Calculated properties

Crystal	Symmetry	System	Functional	Remark	Result	measured
beta-Si3N4	-	C-C pair (C_Si–C_Si)	HSE06	shallow levels aren't counted	upper limit of the stable charge-state range 1 e	-
Ca3Au3Zn2	Cmcm	-	r2SCAN	-	C_abs/V of a small sphere in water (400–700 nm) 28 μm²/μm³; C_abs/V of a small sphere in water (700–1350 nm) 4.3 μm²/μm³	-
CrWN2(001) surface	Amm2	outermost layer W, subsurface Cr	r2SCAN	-	WF 4.06 eV	-
Au5In	Cmmm	-	r2SCAN	-	Re(ε) at 633 nm -13; ε_2 at 633 nm 8.6	-
UIBrF	R3m	-	r2SCAN+rVV10	-	magnitude of the U spin magnetic moment with spin-orbit coupling 2.39 μB; net μ_spin (SOC) 2.89 μB per formula unit	-
LiPt(0001) surface	P-6m2	-	r2SCAN	-	surface energy σ 1.24 J/m2	-
Ca2AlVO5	Cm	at 600 kelvin	r2SCAN+U	-	κ_L,a 2.6 W m-1 K-1; lattice contribution to the b-axis thermal conductivity 2.1 W m-1 K-1; LTC along the c-axis 2.7 W m-1 K-1	-
V2Mn12P7	P-6	-	r2SCAN	-	B_0 132 GPa	-
Ca2MnTcN4	Pmmn	-	r2SCAN	-	VB1–VB2 splitting in the spin channel of the VBM 0.74 eV	-
Ba3Y4O9(0001) surface	R32	outermost layer Y, subsurface 3 O, from the bulk band edges	HSE06	-	CBM depth below vacuum -1.98 eV	-
Y3O4Cl	Cmcm	-	r2SCAN	-	ΔH_f -3.70 eV atom⁻¹	-
ZnS	P63mc	-	r2SCAN	-	energy above the hull (EAH) 0.0 meV atom⁻¹; atomization energy per atom 3.19 eV atom⁻¹; ρ 4.13 g/cc	ZnS (phase not stated): cohesive energy = 3.18 eV per atom (bulk 3D crystal); ZnS (wurtzite, P63mc): density = 4.09 g/cm³ (natural mineral)
SnZnSSe	-	Br substituting for Se in a sheet, 11.1% Br	r2SCAN	doubtful	total magnetic moment per cell 0.500 μB; maximum spin magnetic moment on a single atom 0.035 μB	-
Tl3SBr	C2/m	-	r2SCAN+rVV10	-	Br quadrupolar coupling magnitude 20.8 MHz; maximum bromine nuclear quadrupole resonance (NQR) frequency 11.0 MHz	-
CdTe	P63/m	-	r2SCAN+rVV10	-	energy separation ΔE to the next valence band 0.13 eV	-
W3Se4S2	P-6m2	substitutional F impurity at the S site	HSE06	The perfect crystal gains by a distortion that a defect or a carrier set off in another calculation, so it is probably unstable at 0 K, and these numbers are for the undistorted form	(0/+) donor level above the valence band 0.25 eV; (0/+) donor level below the conduction band 0.83 eV	-
Mg24Al15AsN32	P1	-	r2SCANh	-	theoretical band-gap energy (incl. SOC) 3.09 eV; ρ 3.20 g/cc; ΔE vs. competing phases 138 meV atom⁻¹	-
K2HgBrCl3	R-3m	-	HSE06	-	theoretical E_gap 3.87 eV	-
CaEu2V2O8	R-3m	-	HSE06	-	theoretical E_gap 1.61 eV	-
CuPt-ordered GaAlAs2	-	valence-band holes	r2SCAN + spin-orbit coupling	-	thermopower at 600 K for a doping level of 1e+18 cm⁻³ 580 uV/K; thermopower at 600 K for a doping level of 1e+19 cm⁻³ 384 uV/K; thermopower at 600 K for a doping level of 1e+20 cm⁻³ 204 uV/K; thermopower at 600 K for a doping level of 1e+21 cm⁻³ 84 uV/K	-
Y2CuZnAs2O2	P-4m2	biaxially strained by +0.8% in the (110) plane	r2SCAN	-	mean atomic volume 17.0 Å^3/atom	-
Mn5Ir(111) surface	Cmmm	-	r2SCAN	-	surface energy σ 2.02 J/m2	-
Sr3Mn2RhO9	P-3m1	-	r2SCAN+U	-	mean atomic volume 11.5 Å^3/atom	-
Sc2Se3	Immm	-	LDA	-	lowest q = 0 optical phonon frequency ν_opt (minus sign if imaginary) 71.71 1/cm	-
Rb3OI(11-20) surface	P63/mmc	slab thickness = 7.7 Å	HSEsol+SOC	-	theoretical E_gap 2.06 eV	-
TiMoNi	I4mm	-	SevenNet-0 (machine-learned potential)	-	lowest q = 0 optical phonon frequency ν_opt (minus sign if imaginary) 112.8 1/cm	-
Sr2CuZn4Ga3	P-4m2	-	r2SCAN	-	B_0 62 GPa	-
FePd3	P63/mmc	-	r2SCAN	-	G 48.8 GPa; E 134 GPa; Poisson's ratio ν 0.38; ρ 10.8 g/cc; bulk modulus under hydrostatic loading 185 GPa; universal anisotropy factor A_U 0.52	FePd3 (atomically ordered cubic (Cu3Au type), Pm-3m): bulk modulus = 183 GPa (high-pressure powder neutron diffraction)
CoAu2CuSn4	P3m1	neutral Cu-on-Au antisite defect (next to 1 Au, 1 Cu and 6 Sn), 32-atom supercell	HSE06	-	mean density of states in a window of roughly ±0.4 eV centred on E_F 0.340 states/eV per atom	-
MoMn	Fd-3m	double counting: fixed, bands: r2scan, kelvin: 600	r2SCAN+DMFT at 600 K with a fixed double counting, paramagnetic	-	DMFT-calculated electronic gap of the paramagnet 0.0 eV; maximum instantaneous local moment along a single axis (DMFT) 2.60 μB	-
Ga2TeSe	P-3m1	-	evGW0@r2SCAN	-	theoretical direct gap E_g,dir 1.669 eV	GaTe0.5Se0.5 (alloy, monoclinic, C2/m): band gap = 1.8 eV (nanostructure, photoluminescence)
BiCO3	R-3m	-	r2SCAN+rVV10	-	G 25.8 GPa; E 67.9 GPa; Poisson's ratio ν 0.32; ρ 6.72 g/cc; bulk modulus under hydrostatic loading 44.5 GPa; universal anisotropy factor A_U 6.9	-